PBEsol gives CsAu (caesium auride) (Pm-3m) (+2.4% biaxial strain in the (110) plane) an atomic volume of 36.9 Å³ per atom. In the lab, unstrained CsAu (Pm-3m) shows a volume of 38.60 Å³/atom (293 K, diffraction).
r2SCAN+D3(BJ) gives Li8TeS3 (Pm-3m) (remark: doubtful: it includes the strain energy of another functional's geometry) a Li2S–Li2Te mixing energy (Fm-3m endmembers as reference) of 38.03 meV atom⁻¹.
r²SCAN predicts that RuGa3 (P42/mnm) has a net magnetic moment μ of 0.00 μ_B/atom.
PBEsol gives delta-Al3Ni2 (+3% uniaxial strain along [0001]) an electrical resistivity at 300 K of 5.5 μΩ-cm.
r2SCAN+rVV10 gives KCaBi (P63/mmc) a net magnetic moment μ of 0.00 μ_B/atom.
PET-OMat-S (machine-learned potential) predicts that Sc2InN3 (I4/mmm) (+1.5% biaxial strain in the (001) plane) has a strain energy of 5.268 meV atom⁻¹ and a mean in-plane stress σ∥ (positive = tensile) of 4.494 GPa.
PET-OMAD-S (machine-learned potential) gives inverse perovskite Ba3PbO (Pm-3m) an incompressibility of 38 GPa.
r2SCAN+U gives Ra2CrNbO6 (Fm-3m) a crystallographic density Dx of 8.44 g/cc.